Calculated properties

| compound | space group | expt. | theory | remark | result |
|---|---|---|---|---|---|
| silicon sodium oxide glass (Na/(Si+Na) = 0.14) | - | - | r2SCAN+rVV10 | a learned potential made the glass | volumetric mass density 2.287 g/cm³; E-modulus 61.150 GPa; average cation CN 4.148; average bond distance 1.757 Å; ΔE<sub>f</sub> -2.913 eV/atom |
| Mg<sub>3</sub>Pd<sub>4</sub>Sb | Im-3m | - | OFR2 | - | ρ<sub>calc</sub> 8.04 g/cm³; DOS at E<sub>F</sub> 0.37 per eV per atom |
| tantalum titanium oxide glass (Ti/(Ta+Ti) = 0.1) | - | - | r2SCAN+rVV10 | a learned potential made the glass | volumetric mass density 7.161 g/cm³; E-modulus 93.741 GPa; average cation CN 5.580; average bond distance 1.952 Å; ΔE<sub>f</sub> -3.043 eV/atom |
| sulvanite-type Cu<sub>3</sub>NbTe<sub>4</sub> | - | a = 5.923 Å (powder) | r2SCAN meta-GGA | - | ρ<sub>calc</sub> 6.111 g/cm³; average nearest-neighbour interatomic distance 2.588 Å; lattice constant a 5.998 Å; mean Nb-site bond distance (CN = 4) 2.655 Å |
| V<sub>6</sub>CrMo<sub>3</sub> | Amm2 | - | r2SCAN meta-GGA | - | ρ<sub>calc</sub> 7.843 g/cm³; average nearest-neighbour interatomic distance 2.589 Å; lattice constant a 4.267 Å; lattice parameter b 4.269 Å; lattice parameter c 15.01 Å; avg. distance from Cr to its 8 NNs 2.587 Å |
| VNi<sub>4</sub>Pt<sub>6</sub>Au<sub>3</sub> | P4/mmm | - | r2SCAN meta-GGA | - | ρ<sub>calc</sub> 16.95 g/cm³; ΔE vs. competing phases 60 meV/atom; cohesive energy of the solid 4.99 eV/atom; DOS at E<sub>F</sub> 0.77 per eV per atom |
| SiTeS<sub>4</sub> | C2/m | - | r2SCAN+rVV10 | - | ρ<sub>calc</sub> 3.28 g/cm³; ΔE vs. competing phases 95 meV/atom; cohesive energy of the solid 3.55 eV/atom |
| Ga–Sb–Te–Se glass (15 at.% Ga, 19 at.% Sb, 29 at.% Te and 37 at.% Se) | - | - | a learned potential | - | volumetric mass density 5.310 g/cm³; number of atoms per unit volume 32.028 atoms/nm³ |
| KGaTe<sub>2</sub> | I-42d | - | r2SCAN meta-GGA | - | ρ<sub>calc</sub> 4.15 g/cm³; ΔE vs. competing phases 35 meV/atom; cohesive energy of the solid 2.87 eV/atom |
| aluminum silicon oxide glass (Si/(Al+Si) = 0.18) | - | - | r2SCAN+rVV10 | a learned potential made the glass | volumetric mass density 3.046 g/cm³; E-modulus 135.633 GPa; average cation CN 4.509; average bond distance 1.784 Å; ΔE<sub>f</sub> -3.151 eV/atom |
| amorphous Zr50La30Hf20 oxide | - | - | r2SCAN+rVV10 | a learned potential made the glass | density d 6.52 g/cm³ |
| Ge–Si–As–Te glass (17 at.% Ge, 20 at.% Si, 5 at.% As and 58 at.% Te) | - | - | a learned potential | - | volumetric mass density 4.647 g/cm³; number of atoms per unit volume 29.238 atoms/nm³; mean coordination number ⟨r⟩ 2.812 |
| Ge–Sb–Te–Se glass (49 at.% Ge, 7 at.% Sb, 22 at.% Te and 22 at.% Se) | - | - | r2SCAN+rVV10 | a learned potential made the glass | volumetric mass density 5.227 g/cm³; E-modulus 32.807 GPa; mean coordination 3.080; average bond distance 2.585 Å; ΔE<sub>f</sub> 0.001 eV/atom |
| Ta<sub>10</sub>VMo | I4/mmm | - | r2SCAN meta-GGA | - | ρ<sub>calc</sub> 15.51 g/cm³; average nearest-neighbour interatomic distance 2.808 Å; lattice constant a 4.610 Å; lattice parameter c 19.71 Å; avg. distance from V to its 8 NNs 2.772 Å; avg. distance from Mo to its 8 NNs 2.772 Å |
| SrRhPdSn<sub>2</sub> | P4/nmm | - | r2SCAN meta-GGA | - | ρ<sub>calc</sub> 7.79 g/cm³ |
| Ba2CoPdO6 | C2/m | - | r2SCAN+U | - | ρ<sub>calc</sub> 6.61 g/cm³ |